DFT results

According to r2SCANh, orthorhombic Re2P (Pnma) has a volume per atom of 13.5 Å³/atom. When it is measured, the volume is 13.62 Å³/atom (diffraction).
At the r²SCAN level, orthorhombic CrFe4 (Fmmm) shows a volume per atom of 11.5 Å³/atom.
According to r2SCAN+rVV10, monoclinic Ba6PtS5 (C2/m) has a volume per atom of 32.5 Å³/atom.
At the LDA level, hexagonal LiCuS (P-6m2) shows a volume per atom of 14.7 Å³/atom.
According to r2SCAN+rVV10, GeSbTe3 (P21/m) has a volume per atom of 30.2 Å³/atom.
According to r²SCAN, tetragonal FrNa2F3 (I4/mmm) has a volume per atom of 17.8 Å³/atom.
According to LDA, trigonal CoNiW2P4 (P-3m1) has a volume per atom of 12.8 Å³/atom.
According to r2SCAN+rVV10, orthorhombic Ba4GeSiS8 (Pmc2_1) has a volume per atom of 26.4 Å³/atom.
At the MS1 level, Na2ZrSeO6 (R-3) (-1% biaxial strain in the (0001) plane) shows a volume per atom of 11.1 Å³/atom.
According to MS-B86bl, tetragonal Mo3Au2 (I4/mmm) has a volume per atom of 16.1 Å³/atom.
According to r2SCAN+rVV10, CrPTeS3 (C2/m) has a volume per atom of 23.3 Å³/atom.
At the r2SCAN+rVV10 level, tetragonal B2AsP (P-4m2) shows a volume per atom of 12.6 Å³/atom.
At the PET-OMAD-S (machine-learned potential) level, tetragonal Ca2AgAl7 (P4mm) shows a volume per atom of 20.4 Å³/atom.
At the r²SCAN level, orthorhombic Pd2In (Pnma) shows a volume per atom of 16.5 Å³/atom.
According to r²SCAN, orthorhombic Tl2H2I3Br (Fmm2) ((001) biaxial strain, ε = +0.5%) has a volume per atom of 33.0 Å³/atom.
At the r²SCAN level, tetragonal Ru4CoAl5 (P4/mmm) shows a volume per atom of 12.9 Å³/atom.
According to r²SCAN, monoclinic AgO has a volume per atom of 13.5 Å³/atom. Experimentally, it has a volume of 13.33 Å³/atom (diffraction).
At the r²SCAN level, tetragonal Lu2HfIr3 (P4/mmm) shows a volume per atom of 18.3 Å³/atom.
According to HSE06, rhombohedral In4Al4PAs7 (R3m) has a volume per atom of 25.3 Å³/atom.
According to PBEsol, trigonal YLuAl2O6 (P-3m1) (+1% [1-100] uniaxial strain) has a volume per atom of 11.5 Å³/atom.
According to r²SCAN, rhombohedral Mg2IrZn3 (R-3m) has a volume per atom of 15.6 Å³/atom.
According to r²SCAN, monoclinic Sr2Ca2Mg2AsP3 (Cm) has a volume per atom of 25.3 Å³/atom.
According to r2SCAN+rVV10, tetragonal Hf3ZrCN2 (I4mm) has a volume per atom of 13.6 Å³/atom.
According to r²SCAN, monoclinic NaFeTiS3 (P2_1/m) has a volume per atom of 19.0 Å³/atom.